Calculated properties

When SrSn$_{3}$Te$_{4}$ (space group P4/mmm) is calculated with r2SCAN+rVV10, the net moment is 0.00 μB/atom.
When LaTaN$_{3}$ (space group C2/m) is calculated with r²SCAN, the hole mass (along c) is 0.42 m_e, the hole mass (along b) is 2.4 m_e and the hole mass (normal to the bc plane) is 5.8 m_e.
We ran r2SCAN shifted to the HSE06 gap on Cs$_{2}$Al$_{2}$Si$_{3}$O$_{10}$ (space group Fdd2) and found that its refractive index at long wavelengths is 1.55, its electronic permittivity is 2.39, its refractive index at 589 nm is 1.56, its birefringence at long wavelengths is 0.007, its birefringence at 589 nm is 0.007 and its Abbe number is 75.
We ran HSE06 with spin–orbit coupling on Ba$_{2}$TiSe$_{3}$S (space group Immm) and found that its undoped conductivity over relaxation time (c, 300 K) is 0.0010 ×10¹⁸ per Ω m s, its undoped conductivity over relaxation time (c, 600 K) is 0.070 ×10¹⁸ per Ω m s and its undoped conductivity over relaxation time (c, 900 K) is 0.32 ×10¹⁸ per Ω m s.
When CoAu5 (space group Cmmm) is calculated with PBEsol+DMFT (remark: not the ground state), the largest lasting moment of a d shell in the paramagnet is 1.840 μB and the largest instantaneous moment of a d shell is 1.939 μB.
We ran HSE06 on CsP$_{7}$ (1 1 0) (space group Pbcm) (outermost layer 2 Cs, subsurface P, from the bulk band edges) and found that its surface electron affinity is 1.69 eV.
When InGaS$_{2}$ (0 1 0) (space group P2$_{1}$/m) (9.2 Å film) is calculated with PBEsol, the surface energy is 0.31 J/m2.
We ran r2SCAN+U on SrMn$_{6}$O$_{12}$ (space group C2/m) and found that its mean Bader charge (Sr) is 1.72 e, its mean Bader charge (Mn) is 1.96 e and its mean Bader charge (O) is -1.12 e.
When a H$_\text{i}$ center in HfZrO$_{4}$ (space group Pc) (an ordered alloy) is calculated with PBE0, the transition level above valence band (+1/-1) is 4.40 eV.
When Ce$_{3}$Tl$_{5}$ (1 1 1) (space group Cmcm) (outermost layer Ce, subsurface Ce and 3 Tl) is calculated with r²SCAN, the outer atoms move out from slab middle (Ce) is -0.13 Å.
When Mg3Co7B2 (space group R-3m) is calculated with r²SCAN, the field gradient Vzz (B) is -0.70 ×10²¹ V/m², the field gradient's asymmetry (B) is 0.00, the quadrupole coupling size (B) is 0.692 MHz and the highest NQR line (B) is 0.346 MHz.
When AgIn(SeO$_{4}$)$_{2}$ (space group C2/m) is calculated with r2SCANh, the volume is 14.6 Å³/atom.
When Bi$_{6}$WO$_{12}$ (space group R-3) is calculated with HSE06, the static permittivity is 45.1.
We ran r2SCAN+rVV10 on La$_{10}$As$_{3}$Se$_{7}$ (space group C2/m) and found that its nearest neighbours (La–As) is 3.00 Å and its nearest neighbours (La–Se) is 3.05 Å.
We ran DD-RSH-CAM on a V$_\text{S}$ center in MgZn$_{3}$S$_{4}$ (space group P-43m) and found that its transition level above valence band (+2/0) is 2.30 eV, its transition level below conduction band (+2/0) is 2.07 eV, its transition level above valence band (0/-1) is 3.85 eV, its transition level below conduction band (0/-1) is 0.52 eV, its transition level above valence band (-1/-2) is 4.18 eV and its transition level below conduction band (-1/-2) is 0.18 eV.
We ran r²SCAN on Pd4Ge (space group Cmmm) and found that its mean interband ε2 from 800 to 2500 nm is 26.
We ran HSE06 on the (112) surface of Ag2ZnSiTe4 (space group I-4) (ending in Te over 2 Te, from the bulk band edges) and found that its surface electron affinity is 4.15 eV.
When Ag$_{3}$P$_{11}$ (space group Cm) is calculated with r²SCAN (remark: signs depend on the cell's orientation), the electrons' part of the Pockels coefficient (r42) is 1.45 pm/V, the electrons' part of the Pockels coefficient (r23) is 1.36 pm/V, the electrons' part of the Pockels coefficient (r33) is -1.34 pm/V, the electrons' part of the Pockels coefficient (r62) is -0.34 pm/V, the electrons' part of the Pockels coefficient (r21) is -0.34 pm/V and the electrons' part of the Pockels coefficient (r11) is -0.43 pm/V.
When Cd substituting for W in MnP-type WP (space group Pnma) (1 in 16) is calculated with OFR2 (remark: doubtful: it includes the strain energy of another functional's geometry), the substitution energy is 2.30 eV.
We ran OFR2 on HfTiCu (space group P4/nmm) and found that its density of states within about 0.2 eV of the Fermi level is 0.549 states/eV per atom.
When YbO (space group Fm-3m) is calculated with r2SCAN+rVV10, the bulk modulus is 139 GPa. Measurements on it find a bulk modulus of 130 GPa (give or take 10, by x-ray diffraction under pressure).
When electrons in ScInF4 (space group C2/c) is calculated with r2SCAN with spin–orbit coupling, the Seebeck coefficient at 900 K (doping 1e+18 per cm³) is -788 μV/K, the Seebeck coefficient at 900 K (doping 1e+19 per cm³) is -590 μV/K, the Seebeck coefficient at 900 K (doping 1e+20 per cm³) is -392 μV/K and the Seebeck coefficient at 900 K (doping 1e+21 per cm³) is -204 μV/K.
We ran r²SCAN on the Sc$_{5}$Si$_{3}$/AlP(110) interface and found that its interface energy is 0.20 J/m².
When Ba2LaTaO6 (space group R-3) (-2% biaxial strain in the (0001) plane) is calculated with r²SCAN, the lowest optical phonon at the zone centre (negative if imaginary) is -58.48 cm⁻¹, the mean electronic relative permittivity is 4.316, the long-wavelength refractive index (mean over directions) is 2.077 and the birefringence (extraordinary less ordinary index) is -0.020.
We ran HSE06 with spin–orbit coupling on YPdAs (space group Pnma) and found that its undoped Seebeck coefficient with scattering by density of states (300 K) is 15 μV/K, its undoped Seebeck coefficient with scattering by density of states (600 K) is 59 μV/K and its undoped Seebeck coefficient with scattering by density of states (900 K) is 72 μV/K.
When BaCr$_{2}$S$_{3}$ (space group Cmcm) is calculated with r²SCAN, the electrons per atom (filled shells, Ba 5p) is 6.0, the band centre from the Fermi level (filled shells, Ba 5p) is -13.69 eV, the electrons per atom (filled shells, Cr 3d) is 5.0, the band centre from the Fermi level (filled shells, Cr 3d) is -2.33 eV, the electrons per atom (filled shells, S 3p) is 4.9 and the band centre from the Fermi level (filled shells, S 3p) is -3.76 eV.
We ran r²SCAN on LiBiBO$_{3}$ (space group P-1) and found that its energy above hull is 84 meV/atom, its cohesive energy is 5.08 eV/atom, its density is 5.59 g/cm³ and its formation energy with spin-orbit coupling is -1.937 eV/atom.
When Ca$_{2}$PF (space group Pmmn) (at 600 K) is calculated with r²SCAN, the frequency below which heat is carried (50%) is 94 cm-1 and the frequency below which heat is carried (90%) is 219 cm-1.
When Pb4CdS3Se2 (space group I4mm) is calculated with r²SCAN, the volume is 26.7 Å³/atom.
We ran optB86b-vdW on Ti$_{2}$ZrTaW$_{4}$Si$_{4}$ (space group Amm2) (on the lattice of Hf2ZrTaW4Si4) and found that its density of states within about 0.4 eV of the Fermi level is 0.747 states/eV per atom.
We ran r2SCAN+U on Li$_{5}$V(PO$_{4}$)$_{2}$F$_{2}$ (space group P2$_{1}$/c) and found that its nearest neighbours (P–O) is 1.52 Å, its nearest neighbours (Li–F) is 1.87 Å, its nearest neighbours (Li–O) is 1.94 Å and its nearest neighbours (V–O) is 1.95 Å.
When Zn2FeRh3O8 (space group R-3m) is calculated with r2SCAN+U, the rms displacement along one axis at 0 K (Zn) is 0.041 Å, the rms displacement along one axis at 0 K (Fe) is 0.041 Å, the rms displacement along one axis at 0 K (Rh) is 0.029 Å and the rms displacement along one axis at 0 K (O) is 0.050 Å.